Computed values

Task: estimate the PET-OMAD-S (machine-learned potential) result for hexagonal LiO [P63/mmc].
Answer: mean atomic volume 8.0 Å³ per atom
Experiment gives LiO (P63/mmc) a volume of 8.37 Å³/atom (diffraction).

Task: estimate the DFT (PBE) result for c-BN ((110) plane strained biaxially by -1%).
Answer: mean atomic volume 5.9 Å³ per atom
Experiment gives unstrained BN (F-43m) a volume of 5.91 Å³/atom (diffraction).

Task: estimate the r2SCAN+U result for Na2NiMn4Cl13 [P-1].
Answer: mean atomic volume 23.7 Å³ per atom

Task: estimate the r2SCAN meta-GGA result for VMnCo2 [Fm-3m].
Answer: mean atomic volume 11.9 Å³ per atom

Task: estimate the WC result for GaAl2NP2 [P3m1].
Answer: mean atomic volume 17.1 Å³ per atom

Task: estimate the r2SCAN meta-GGA result for C20Sb3O2F5 [P1].
Answer: mean atomic volume 14.0 Å³ per atom

Task: estimate the DFT (PBE) result for Cu3Au-type Pt3Zn.
Answer: mean atomic volume 15.2 Å³ per atom
In the lab, it shows a volume of 14.75 Å³/atom (diffraction).

Task: estimate the RPBE result for rock-salt ZrN [Fm-3m].
Answer: mean atomic volume 12.4 Å³ per atom
When ZrN (Fm-3m) is measured, the volume is 11.99 Å³/atom (diffraction).

Task: estimate the r2SCAN+U result for MnTiO4 [I41/a].
Answer: mean atomic volume 9.9 Å³ per atom

Q: What does r2SCAN meta-GGA give for SrZn2N2 [Pnma]?
A: The mean atomic volume is 13.2 Å³ per atom.

Task: estimate the DFT (PBE) result for Li2Pb [Cmcm].
Answer: mean atomic volume 20.3 Å³ per atom

Q: What does DFT (PBEsol) give for ordered Mg0.5Zn0.5O [P4/mmm] ((110) plane strained biaxially by +2.4%)?
A: The mean atomic volume is 9.8 Å³ per atom.

Task: estimate the r2SCAN+rVV10 result for CsRb2PtGe4 [Pmmn].
Answer: mean atomic volume 32.3 Å³ per atom

Q: What does DFT (PBEsol) give for ZrNi2Sn [Fm-3m]?
A: The mean atomic volume is 15.1 Å³ per atom.
When it is measured, the volume is 15.38 Å³/atom (diffraction).

Q: What does SCAN give for Li3Sb [Fm-3m] (3 GPa)?
A: The mean atomic volume is 16.2 Å³ per atom.
Experiment gives Li3Sb (Fm-3m) at ambient pressure a volume of 17.64 Å³/atom (diffraction).

Task: estimate the r2SCAN meta-GGA result for K2Au15Pb2 [R-3m].
Answer: mean atomic volume 21.0 Å³ per atom

Q: What does r2SCAN meta-GGA give for BaCaZr2O6 [R3]?
A: The mean atomic volume is 14.1 Å³ per atom.

Q: What does r2SCAN meta-GGA give for RbCrCl3 [C2/m]?
A: The mean atomic volume is 26.8 Å³ per atom.

Task: estimate the DFT (PBE) result for K4CdP2 [R-3m].
Answer: mean atomic volume 36.9 Å³ per atom

Q: What does r2SCAN meta-GGA give for LiCaH3 [R-3c]?
A: The mean atomic volume is 9.7 Å³ per atom.

Q: What does r2SCAN meta-GGA give for LaF3 [Pmmn]?
A: The mean atomic volume is 12.7 Å³ per atom.
As measured, LaF3 (P-3c1) has a volume of 13.80 Å³/atom (diffraction).

Q: What does DFT-LDA give for K4Br3F [Pm-3m]?
A: The mean atomic volume is 29.7 Å³ per atom.

Task: estimate the r2SCAN+rVV10 result for GaSCl [Pnma].
Answer: mean atomic volume 24.0 Å³ per atom

Q: What does r2SCAN meta-GGA give for CeMgHg2 [Fm-3m]?
A: The mean atomic volume is 24.7 Å³ per atom.

Task: estimate the r2SCAN meta-GGA result for Y4GeS2Br4 [P-3m1].
Answer: mean atomic volume 29.6 Å³ per atom

Q: What does DFT (PBE) give for zinc-blende CdSe [F-43m]?
A: The mean atomic volume is 30.0 Å³ per atom.
In experiments on CdSe (P63mc), the volume is 28.05 Å³/atom (diffraction).

Task: estimate the r2SCAN meta-GGA result for rutile TaO2.
Answer: mean atomic volume 11.7 Å³ per atom
In experiments on TaO2 (I41/a), the volume is 11.31 Å³/atom (diffraction).

Q: What does r2SCAN meta-GGA give for AlSiS4 [C2/m]?
A: The mean atomic volume is 22.3 Å³ per atom.

Q: What does DFT (PBE) give for K3TbSe3 [R3m]?
A: The mean atomic volume is 35.2 Å³ per atom.

Task: estimate the r2SCAN meta-GGA result for CaZnAsH [P3m1].
Answer: mean atomic volume 16.9 Å³ per atom

Q: What does r2SCAN meta-GGA give for BaSrHg [I4mm]?
A: The mean atomic volume is 42.0 Å³ per atom.

Task: estimate the GFN1-xTB (tight binding) result for In2GaP2As [I-4m2].
Answer: mean atomic volume 25.2 Å³ per atom